C₁₀H₁₀F₆N₂Ti in Ibam, #72; DFT-HSE06; calculated direct gap Eg^dir 4.53 eV; bandgap calculated with spin–orbit coupling (SOC) 4.53 eV
Sc(BF₄)₃ in P6₃/m, #176; DFT-HSE06; calculated direct gap Eg^dir 7.88 eV; bandgap calculated with spin–orbit coupling (SOC) 7.84 eV
defect chalcopyrite HgAl₂Te₄; GW (G₀W₀@r2SCAN); calculated direct gap Eg^dir 2.30 eV; Z_VBM 0.77; quasiparticle weight at the conduction band minimum 0.79; bandgap calculated with spin–orbit coupling (SOC) 2.04 eV; calculated lowest direct bandgap including spin-orbit interaction 2.04 eV
Ag₃NbS₄ in Pmn2₁, #31; DFT-HSE06; calculated direct gap Eg^dir 2.27 eV; bandgap calculated with spin–orbit coupling (SOC) 2.02 eV
BaIn2Se4 in Fddd; HSEsol; calculated direct gap Eg^dir 2.63 eV; bandgap calculated with spin–orbit coupling (SOC) 2.50 eV; density 5.27 g cm⁻³; ΔE vs. competing phases -45 meV/atom; vs measured: band gap = 2.62 eV (single crystal, 11 K, optical energy gap)
Cs₃TiCl₆ in C2/c, #15; DFT-HSE06; calculated direct gap Eg^dir 2.84 eV
Gd₂SiI₂ in P3̄m1, #164; DFT-HSE06; calculated direct gap Eg^dir 0.41 eV; bandgap calculated with spin–orbit coupling (SOC) 0.35 eV
C₇H₉NO₃ in P2₁2₁2₁, #19; r2SCAN+rVV10; calculated direct gap Eg^dir 2.72 eV
InF₂ in P2/m, #10, NSP calculation; r2SCAN+rVV10; calculated direct gap Eg^dir 2.80 eV
KMnScTe₃ in Cmcm, #63; r2SCAN+rVV10; calculated direct gap Eg^dir 1.34 eV; bandgap calculated with spin–orbit coupling (SOC) 1.16 eV
CuAu-ordered CuGaS2 in P-4m2; DFT-HSE06; calculated direct gap Eg^dir 1.74 eV; bandgap calculated with spin–orbit coupling (SOC) 1.73 eV; vs measured: CuGaS2 (I-42d): band gap = 2.4 eV; CuGaS2 (chalcopyrite, I-42d): band gap = 2.38 eV (298 K)
Cu₂HfTe₃ in C2/m, #12; DFT-HSE06; calculated direct gap Eg^dir 0.71 eV
Ca₄As₂O in I4̄2d, #122; DFT-HSE06; calculated direct gap Eg^dir 1.53 eV; bandgap calculated with spin–orbit coupling (SOC) 1.52 eV
tetragonal PbTiO₃ in P4mm, #99; DFT-r2SCAN; calculated direct gap Eg^dir 3.15 eV; bandgap calculated with spin–orbit coupling (SOC) 2.13 eV
Pb₃O₂(OH)₂ in P4̄2₁c, #114; DFT-HSE06; calculated direct gap Eg^dir 3.86 eV
RbPbScBr₆ in P3̄1c, #163; DFT-HSE06; calculated direct gap Eg^dir 4.29 eV; bandgap calculated with spin–orbit coupling (SOC) 3.87 eV; calculated lowest direct bandgap including spin-orbit interaction 3.87 eV